Calculated properties

VWO4 (P2/c) was studied in r²SCANh, where its calculated band gap Eg equals 1.19 eV.

orthorhombic CuRhSi (Pnma, No. 62) was studied in GGA-PBEsol, where its average volume per atom equals 13.1 Å³ per atom.

Ni2GeTe5 (Pm) was studied in r²SCAN+rVV10, where its formation energy per atom equals -0.10 eV/atom.

Within HSE06 hybrid DFT, NbMoW6 (Pmmn) (2 + 2 superlattice) is found to have a calculated band gap Eg of 0.00 eV.

Within r2SCAN meta-GGA, the (102) surface of Fe4CoSiB2 (I4/mcm) is found to have a work function of 4.66 eV.

hexagonal Al3B (P-6m2, No. 187) was studied in r2SCAN meta-GGA, where its ρ equals 2.83 g/cm^3, its formation energy with respect to competing phases equals 27 meV atom⁻¹, its cohesive energy (E_coh) equals 4.24 eV/atom and its density of states at the Fermi level equals 0.28 per eV per atom.

monoclinic Al5CuTe8 (C2, No. 5) was studied in r²SCAN+rVV10 and r²SCAN, where its frequency of the most intense IR-active phonon equals 258 cm⁻¹, its integrated IR intensity (strongest peak) equals 844 km/mol, its sum of infrared (IR) band intensities equals 3786 km/mol and its highest longitudinal-optic (LO) polar mode frequency equals 362 cm⁻¹.

Within r2SCAN meta-GGA, half-Heusler ErAuSn (F-43m) is found to have an avg. Bader charge (Er) of 1.69 e, an avg. Bader charge (Au) of -1.55 e and an avg. Bader charge (Sn) of -0.14 e.

Within r2SCAN meta-GGA, rhombohedral Mo6PaS8 (R-3, No. 148) is found to have a modulus of the Pa atomic spin moment with SO coupling of 0.83 μ_B and a total ms (with SOC) of 0.92 μB per formula unit.

In experiments on O5V2 (Pmmn), a = 3.564, b = 11.512, c = 4.368 Å (292 K, diffraction, on the paper's own axes). Within revPBE+D3, α-O5V2 is found to have a cell parameter a of 3.545 Å, a lattice parameter b of 11.613 Å and a c-axis length of 4.416 Å.

Within r²SCAN+rVV10 and r²SCAN, DyCl3 (Cmcm) is found to have an electron Fröhlich coupling constant of 3.45, an electron polaron binding energy of 105 meV, a conduction-band polaron mass of 2.4 m₀, a Fröhlich α (holes) of 3.94, a binding energy E_pol of a hole polaron of 124 meV and an average energy of the polar longitudinal-optic modes of 29 meV.

LiP5 (Pna21) was studied in r2SCAN meta-GGA, where its frequency of the most intense IR-active phonon equals 361 cm⁻¹, its integrated IR intensity (strongest peak) equals 164 km/mol, its sum of infrared (IR) band intensities equals 966 km/mol and its highest longitudinal-optic (LO) polar mode frequency equals 495 cm⁻¹.

hexagonal IrLa3PdRhSn3 (P-6, No. 174) was studied in r2SCAN meta-GGA, where its main component Vzz of the EFG tensor at La equals 7.81 ×10²¹ V/m², its (Vxx − Vyy)/Vzz at the La site equals 0.97, its absolute value of eQV_zz/h at the lanthanum nucleus equals 38.9 MHz, its highest La NQR frequency equals 7.50 MHz, its main component Vzz of the EFG tensor at Rh equals 1.16 ×10²¹ V/m² and its (Vxx − Vyy)/Vzz at the Rh site equals 0.00.

In experiments on O5Sb2 (C2/c), the volume is 11.37 Å³/atom (diffraction). orthorhombic O5Sb2 (Fdd2, No. 43) was studied in r2SCAN meta-GGA, where its average volume per atom equals 14.4 Å³ per atom.

Within r2SCAN meta-GGA, rhombohedral Al7Ga12Mg (R-3, No. 148) is found to have a plasma energy of 6.17 eV, a Fermi velocity vF (rms) of 8.62 ×10⁵ m/s, a ρ0 × λ of 11.7 ×10⁻¹⁶ Ω m², a smallest principal plasma frequency of 6.06 eV, a maximum Drude plasma frequency of 6.23 eV and a ρλ product along the best axis of 11.5 ×10⁻¹⁶ Ω m².

cubic Ni2O7Y2 (Fd-3m, No. 227) (at 600 kelvin) was studied in r²SCAN+U, where its lattice thermal conductivity (kL) equals 5.0 W/m·K, its κ_lat without phonon-isotope scattering equals 5.0 W/m·K, its phonon thermal conductivity κph in grains of size 100 nm equals 3.7 W/m·K, its phonon thermal diffusivity equals 1.4 mm²/s, its isochoric heat capacity per unit volume equals 3.55 MJ/(m³ K) and its specific-heat-weighted anharmonic phonon linewidth in percent of frequency equals 3.2.